{"formula": "half-Heusler MgNiSb", "sg": "#216", "xc": "PBEsol", "cell volume per atom [A^3/atom]": 18.1}
{"formula": "AuAgZn2", "sg": "Fm-3m", "xc": "vdW-DF-cx", "cell volume per atom [A^3/atom]": 15.3, "measured": "volume 15.60 Å³/atom (diffraction)"}
{"formula": "rock-salt BaS", "sg": "Fm-3m", "case": "+0.75% biaxial strain in the (111) plane", "xc": "PBEsol", "cell volume per atom [A^3/atom]": 32.1, "measured": "unstrained BaS (Fm-3m): volume 32.58 Å³/atom (diffraction)"}
{"formula": "CaGa₂Se₂Br₂", "sg": "#156", "xc": "rev-vdW-DF2", "cell volume per atom [A^3/atom]": 27.8}
{"formula": "LiMgAs", "sg": "F-43m", "xc": "r2SCAN+rVV10", "cell volume per atom [A^3/atom]": 19.4}
{"formula": "MnGa₂", "sg": "#139", "xc": "r2SCAN+rVV10", "cell volume per atom [A^3/atom]": 15.3}
{"formula": "3C-carborundum", "xc": "r²SCAN", "cell volume per atom [A^3/atom]": 10.3, "measured": "volume 10.35 Å³/atom (diffraction)"}
{"formula": "Li₂Mn₃CuP₃", "sg": "#129", "xc": "r²SCAN", "cell volume per atom [A^3/atom]": 15.7}
{"formula": "C54-titanium disilicide", "case": "+0.75% uniaxial strain along [010]", "xc": "PBEsol", "cell volume per atom [A^3/atom]": 13.9, "measured": "unstrained TiSi2 (Fddd): volume 14.14 Å³/atom (diffraction)"}
{"formula": "Nb2TiVO8", "sg": "Cm", "xc": "PBEsol", "cell volume per atom [A^3/atom]": 12.7}
{"formula": "LuYSc2O6", "sg": "Pmc21", "xc": "r²SCAN", "cell volume per atom [A^3/atom]": 12.1}
{"formula": "AlB2-type molybdenum diboride", "case": "at 4 GPa", "xc": "PET-MAD-S 1.6 (machine-learned potential)", "cell volume per atom [A^3/atom]": 8.6, "measured": "MoB2 (P6/mmm) at ambient pressure: volume 8.36 Å³/atom (diffraction)"}
{"formula": "SiNH", "sg": "#198", "xc": "PBE", "cell volume per atom [A^3/atom]": 9.5}
{"formula": "Sc2Hf2ZrPt5", "sg": "P4/mmm", "xc": "r²SCAN", "cell volume per atom [A^3/atom]": 18.2}
{"formula": "NaAlTe2", "sg": "R-3m", "xc": "r2SCAN+rVV10", "cell volume per atom [A^3/atom]": 26.7}
{"formula": "YGa₂", "sg": "#191", "xc": "PBEsol", "cell volume per atom [A^3/atom]": 20.2, "measured": "volume 21.10 Å³/atom (diffraction)"}
{"formula": "In₂GaN₃", "sg": "#164", "case": "+3% biaxial strain in the (0001) plane", "xc": "PBE+D3", "cell volume per atom [A^3/atom]": 12.3}
{"formula": "VTaSi₂", "sg": "#187", "xc": "PBE", "cell volume per atom [A^3/atom]": 19.9}
{"formula": "MnSe", "sg": "P-43m", "xc": "r²SCAN", "cell volume per atom [A^3/atom]": 28.1, "measured": "MnSe (P63mc): volume 24.70 Å³/atom (diffraction)"}
{"formula": "D022 NbAl3", "sg": "I4/mmm", "case": "-2% uniaxial strain along [110]", "xc": "PET-MAD-S 1.6 (machine-learned potential)", "cell volume per atom [A^3/atom]": 15.5}
{"formula": "Cr₃GaN", "sg": "#115", "xc": "r²SCAN", "cell volume per atom [A^3/atom]": 12.5}
{"formula": "CuCoSCl", "sg": "#24", "xc": "r²SCAN", "cell volume per atom [A^3/atom]": 19.2}
{"formula": "CsZnN", "sg": "#63", "xc": "r²SCAN", "cell volume per atom [A^3/atom]": 30.2}
{"formula": "KLiF₂", "sg": "#123", "xc": "r²SCAN", "cell volume per atom [A^3/atom]": 15.1}